Simulation summary

Calculations on K7Pd6(Se2)3(BF4)Se6 (space group #160) with DFT-r2SCAN yield a calculated minimum direct energy gap of 0.77 eV.
With DFT-HSE06, we obtain for Na2CdSiS4 (space group #82) a calculated minimum direct energy gap of 4.07 eV and a calculated band gap with SOC of 3.79 eV.
With DFT-HSE06, we obtain for Na2PmAcTe4 (space group P2/m) (remark: 4f levels left out) a calculated minimum direct energy gap of 2.02 eV, a calculated band gap with SOC of 1.73 eV and a calculated direct band gap with SOC of 1.75 eV.
With r2SCANh, we obtain for 2H-zinc sulfide (geometry optimized with r2SCAN) a calculated minimum direct energy gap of 3.45 eV. As measured, it has a band gap of 3.87 eV.
Calculations on Sr6MnO8 (space group #225) with DFT-HSE06 yield a calculated minimum direct energy gap of 3.35 eV.
With DFT-HSE06, we obtain for NaYVO4F (space group #12) a calculated minimum direct energy gap of 5.19 eV and a calculated band gap with SOC of 5.17 eV.
Calculations on RbSr(BH4)3 (space group #33) with DFT-HSE06 yield a calculated minimum direct energy gap of 7.15 eV and a calculated band gap with SOC of 7.15 eV.
Calculations on AgHgS (space group #12) with r2SCAN+rVV10 yield a calculated minimum direct energy gap of 1.35 eV and a calculated band gap with SOC of 1.09 eV.
Calculations on RbNdSe4 (space group #125) with DFT-HSE06 (remark: 4f levels left out) yield a calculated minimum direct energy gap of 2.12 eV.
With r2SCAN+U, we obtain for Sr2TaMoO6 (space group #225) a calculated minimum direct energy gap of 2.22 eV and a calculated band gap with SOC of 1.66 eV.
Calculations on Ca2LaMoO6 (space group #2) with DFT-HSE06 yield a calculated minimum direct energy gap of 1.76 eV.
Calculations on alpha-iron tetraphosphide (space group #14) (geometry optimized with r2SCAN) with HLE17 yield a calculated minimum direct energy gap of 1.29 eV. Experimentally, it has a band gap of 0.32 eV (monoclinic, 300 K, thermal gap, twice the resistivity activation energy, resistivity vs temperature).